With HSE06@PBE, we obtain for wurtzite lithium chloride a calculated energy gap of 7.30 eV. Experiment gives LiCl (phase not stated) a band gap of 9.4 eV (minimum gap).

Calculations on Cs3OBr (P63/mmc) with HSE06 yield a calculated energy gap of 3.01 eV.

Calculations on β-silver iodide with r2SCAN yield a calculated energy gap of 1.82 eV. Experiment gives it a band gap of 2.8 eV (wurtzite, 300 K).

Calculations on BaSc2Ag3 (#123) with HSE06 yield a calculated energy gap of 0.00 eV.

Calculations on CaY2Si3O10 (#2) with r2SCAN yield a calculated energy gap of 5.75 eV.

With HSE12, we obtain for In3Ga3Sb2P4 (Cm) a calculated energy gap of 1.01 eV.

With r2SCAN+rVV10, we obtain for Mg2CON2 (C2/c) a calculated energy gap of 3.64 eV.

Calculations on Y4Ir7Pb6 (Im-3m) (+1% uniaxial strain along [001]) with HSE06 yield a calculated energy gap of 0.00 eV.

With PBE0, we obtain for chalcopyrite copper iron sulfide a calculated energy gap of 2.30 eV. As measured, CuFeS2 (I-42d) has a band gap of 0.53 eV.

Calculations on the (11-20) surface of GdZnPO (R-3m) (3.9 Å film) with HSE06 yield a calculated energy gap of 2.54 eV.

With r2SCAN+U, we obtain for Sr3CaNi2W2O12 (#1) a calculated energy gap of 3.52 eV.

With HSE06, we obtain for ScNbNi2Pb2 (#160) a calculated energy gap of 0.53 eV.

Calculations on silica (#141) (uniaxially strained by +1% along [100], zero transverse strain) with SCAN+rVV10 yield a calculated energy gap of 6.33 eV. As measured, unstrained SiO2 (amorphous, fused silica) has a band gap of 8.9 eV.

Calculations on Pt6AgAu3Cu4 (#1) with PBEsol yield a calculated energy gap of 0.00 eV.

With r2SCAN, we obtain for Ra3SiO5 (#140) a calculated energy gap of 3.85 eV.

Calculations on a randomly substituted solid solution of In0.967B0.033N (#186) with HSE06 yield a calculated energy gap of 0.75 eV.

With HSE06, we obtain for Ba3CrS5 (#193) a calculated energy gap of 0.00 eV.

With LDA, we obtain for W2CuGa (#47) a calculated energy gap of 0.00 eV.

Calculations on Mn2Te3 (#193) with HSE06 yield a calculated energy gap of 0.00 eV.

Calculations on CoPtN (#166) with HSE06 yield a calculated energy gap of 0.00 eV.

With HSE06, we obtain for ThMnPo3 (#63) a calculated energy gap of 0.45 eV.

With HSE12s, we obtain for LiCrSe2 (#160) a calculated energy gap of 1.38 eV.

Calculations on CoGeS (#14) with HSE06 yield a calculated energy gap of 0.43 eV.

With r2SCAN, we obtain for Pd2Ga (#62) a calculated energy gap of 0.00 eV.